DFT results

According to r2SCAN+rVV10, manganese arsenide (Mn3As2) [P-3m1] has an atomic volume of 18.3 Å³/atom.
According to r2SCAN meta-GGA, δ′-NbN has an intrinsic resistivity at 300 K of 18.1 micro-ohm cm. In experiments on NbN (phase not stated), the resistivity is 78 μΩ cm.
According to DFT (PBEsol), fluorite-type PtGa2 [Fm-3m] (+1% biaxial strain in the (110) plane) (remark: doubtful) has an energy difference ΔE with respect to the unstrained lattice of 1.419 meV atom⁻¹.
According to HSE06 with charge correction, and PBE+U band edges corrected to HSE06, C in Al22Ga9In5N36 has a level position in the gap, E_t − E_VBM of 1.340 eV.
According to PBE+D3(BJ), a free-standing 2D crystal of magnesium calcium chloride (MgCaCl4) [P2/m] (2 layers) has a cleavage energy of 0.19 J/m².
At the r2SCAN meta-GGA level, intermetallic LuIr3 [Pm-3m] shows a shear modulus μ of 111 GPa and an elastic modulus (E) of 289 GPa.
According to GFN1-xTB (tight binding), zincblende BP (-3% biaxial strain in the (001) plane) has an atomic volume of 11.5 Å³/atom. In the lab, unstrained BP (F-43m) shows a volume of 11.68 Å³/atom (diffraction).
At the r2SCAN meta-GGA level, intermetallic Co8Pt [I4/mmm] shows a highest magnetic moment on any atom of 2.01 μB, a net magnetization of 1.75 T, a spin polarization ratio at the Fermi energy (absolute value) of 62 % and an energy of the lowest non-ferromagnetic order relative to the ferromagnetic state of 235 meV per magnetic atom.
At the DFT (PBEsol) level, SiGeO4 [Cmmm] shows an atomic volume of 8.6 Å³/atom.
At the r2SCAN meta-GGA level, La6In2C [Fm-3m] shows a highest magnetic moment on any atom of 0.06 μB, a net magnetization of 0.06 T and a spin polarization ratio at the Fermi energy (absolute value) of 13 %.
At the r2SCAN meta-GGA level, UW2C2 [P-3m1] shows a formation enthalpy of -0.20 eV per atom.
According to r2SCAN meta-GGA, GdPt2Ge2 [I4/mmm] has a highest magnetic moment on any atom of 7.11 μB, a net magnetization of 0.00 T, a spin polarization ratio at the Fermi energy (absolute value) of 0.0 % and an energy of the lowest non-ferromagnetic order relative to the ferromagnetic state of -5 meV per magnetic atom.
According to r2SCAN meta-GGA, intermetallic TaRhW2 [P4/mmm] (remark: doubtful: the cell is unstable against strain in DFT) has a C11 of 276.0 GPa, a C12 of 382.1 GPa, a C13 of 205.9 GPa, a C33 of 342.2 GPa and a C44 of 92.89 GPa.
According to HSE06 hybrid DFT, alpha-GaLiO2 has a calculated minimum direct band gap of 6.08 eV. As measured, GaLiO2 (Pna21) has a band gap of 5.2 eV.
According to optB86b-vdW, LiOH·H2O [Cmc21] has a layer exfoliation energy of 24.5 meV/Å^2.
At the r2SCAN meta-GGA level, Ag2PdO2 [Immm] shows a calculated energy band gap of 0.23 eV.
At the DFT (PBEsol) level, AlBP2 [P-4m2] (-2% uniaxial strain along [100]) shows a unit-cell parameter c of 5.244 angstrom, a ρ_calc of 2.677 g/cm³, a mean NN distance of 2.095 angstrom, a min. B–1NN distance of 2.019 angstrom, a maximum distance from B to its first-shell neighbors of 2.041 angstrom and an average transverse strain of 0.336 %.
At the r2SCAN, quasi-harmonic to first order level, Sr2TiNbO6 [I4/m] shows a mean linear thermal expansion coefficient at 300 K from r2SCAN of 9.5 ×10⁻⁶ K⁻¹, a r²SCAN mean coefficient of linear thermal expansion (CLTE) between 300 and 1000 K of 10.8 ×10⁻⁶ K⁻¹ and a r2SCAN-calculated mean Grüneisen constant at 300 K of 1.86.
At the r2SCAN meta-GGA level, LuFe2B2 [I4/mmm] shows a bulk modulus of 194 GPa.
According to SevenNet-l3i5 (machine-learned potential), rock-salt TaC [Fm-3m] (+1% biaxial strain in the (001) plane, other dimensions held) has a frequency of the lowest Γ-point optical mode (negative values denote imaginary frequencies) of 466.4 cm^-1.
At the r2SCAN+rVV10 level, La2O2Se [I4/mmm] shows a ρ_calc of 6.34 g/cm³ and an atomization energy per atom of 6.80 eV per atom.
According to DFT (PBEsol), YPtSb [F-43m] (remark: without LO-TO splitting) has a highest optical phonon frequency at Γ of 186 cm^-1.
According to PBE+D3, BN [F-43m] (+3% biaxial strain in the (110) plane) has a m_e* of 0.39 mₑ.
According to r2SCAN meta-GGA, intermetallic RhPdZn2 [Fm-3m] has a total magnetic moment per atom of 0.00 μ_B/atom.
At the a fit to the RPA's screening (on r2SCAN's bands) level, MgH(BH4) [P212121] shows a screening wave vector of 1.11 Å⁻¹.
According to r2SCAN meta-GGA, intermetallic SmPdCd [P-62m] has a formation enthalpy of -0.73 eV per atom.
At the PET-OMat-S+D3(BJ) (machine-learned potential) level, a sheet of WSSe [P-3m1] (2 layers) shows a cleavage energy of 0.59 J/m².
According to r2SCAN meta-GGA, Be2ZrSiN4 [I-42m] has a calculated minimum direct band gap of 3.82 eV.
At the DFT (PBE) level, Pt2Sn3 [P63/mmc] shows a bulk modulus of 103 GPa.
At the r2SCAN+D4 level, SiNHCl7 [P1] shows a formation enthalpy of -0.70 eV per atom.
At the r2SCAN+rVV10 level, KCoO2 [R-3m] shows a ρ_calc of 4.97 g/cm³ and an atomization energy per atom of 4.38 eV per atom. Measurements on KCoO2 (tetragonal, P4/nmm) find a density of 3.65 g/cm³ (powder, directly measured, not X-ray density).
According to r2SCAN meta-GGA, Re2OsC [P-3m1] has a bulk modulus of 411 GPa.